Calculated properties

orthorhombic Gd2Ni in #62 by DFT-PBE => largest atomic magnetic moment 6.98 μB, J_s 0.00 T, spin polarization ratio at the Fermi energy (absolute value) 0.0 %, lowest energy among non-FM spin configurations, referenced to FM -9 meV per magnetic atom
MnFe3Co2Si2 in P-4m2 by DFT-PBE => largest atomic magnetic moment 2.64 μB, J_s 1.19 T, spin polarization ratio at the Fermi energy (absolute value) 94 %, lowest energy among non-FM spin configurations, referenced to FM 94 meV per magnetic atom
hexagonal TiCrAs in #189 by DFT (r2SCAN) => largest atomic magnetic moment 2.55 μB, J_s 0.55 T, spin polarization ratio at the Fermi energy (absolute value) 51 %, lowest energy among non-FM spin configurations, referenced to FM 45 meV per magnetic atom
EuAl2Ge2 in P-3m1 by DFT (r2SCAN) (remark: the magnetic order is undecided) => largest atomic magnetic moment 6.79 μB, J_s 0.73 T, spin polarization ratio at the Fermi energy (absolute value) 72 %, lowest energy among non-FM spin configurations, referenced to FM 0.0 meV per magnetic atom [observed: saturation moment per atom 1.4 μB (trigonal CaAl2Si2-type, single crystal, 2 K, isothermal magnetization)]
monoclinic KMo2F7 in #10 by DFT (r2SCAN) => largest atomic magnetic moment 1.09 μB, J_s 0.00 T, lowest energy among non-FM spin configurations, referenced to FM -170.2 meV per magnetic atom
tetragonal Li2CeSi2 in #139 by DFT-PBE => largest atomic magnetic moment 0.70 μB, J_s 0.00 T, spin polarization ratio at the Fermi energy (absolute value) 0.0 %, lowest energy among non-FM spin configurations, referenced to FM -16 meV per magnetic atom
PuRuB2 in Pnma by DFT-PBE => largest atomic magnetic moment 4.21 μB, J_s 1.02 T, spin polarization ratio at the Fermi energy (absolute value) 85 %, lowest energy among non-FM spin configurations, referenced to FM 48 meV per magnetic atom
monoclinic CrVO5 in #9 by r²SCAN+U => largest atomic magnetic moment 0.79 μB, J_s 0.00 T, lowest energy among non-FM spin configurations, referenced to FM -1.3 meV per magnetic atom
Li2CoZrO4 in I-4m2 by DFT (r2SCAN) => largest atomic magnetic moment 2.49 μB, J_s 0.00 T, lowest energy among non-FM spin configurations, referenced to FM -122 meV per magnetic atom
tetragonal CdFeS2 in #122 by r²SCAN+rVV10 => largest atomic magnetic moment 3.24 μB, J_s 0.00 T
orthorhombic NaMnCl4 in #43 by r²SCAN+U => largest atomic magnetic moment 3.77 μB, J_s 0.32 T, lowest energy among non-FM spin configurations, referenced to FM 6 meV per magnetic atom
TlCoCl3 in P63/mmc by r²SCAN+rVV10 => largest atomic magnetic moment 2.57 μB, J_s 0.00 T, lowest energy among non-FM spin configurations, referenced to FM -68 meV per magnetic atom
V5Ge3C in P63/mcm by DFT (r2SCAN) => largest atomic magnetic moment 0.87 μB, J_s 0.00 T, spin polarization ratio at the Fermi energy (absolute value) 0.0 %, lowest energy among non-FM spin configurations, referenced to FM -9 meV per magnetic atom
half-Heusler TiFeSb by DFT-PBE => largest atomic magnetic moment 1.24 μB, J_s 0.21 T, spin polarization ratio at the Fermi energy (absolute value) 74 %, lowest energy among non-FM spin configurations, referenced to FM 33 meV per magnetic atom
trigonal Dy8H in #164 by DFT (r2SCAN) (remark: 4f moments left out) => largest atomic magnetic moment 0.21 μB, J_s 0.13 T, spin polarization ratio at the Fermi energy (absolute value) 15 %
monoclinic MnV2O5 in #9 by PBE+U => largest atomic magnetic moment 4.02 μB, J_s 0.00 T, lowest energy among non-FM spin configurations, referenced to FM -1 meV per magnetic atom